Computed values

Task: estimate the vdW-DF-cx result for Ni2NbSn in #225.
Answer: speed of sound for longitudinal waves 5.06 km s⁻¹, vT 2.06 km s⁻¹ and ΘD 273 K
Experiment gives it a Debye temperature of 208 K (calorimetric, low-temperature specific heat).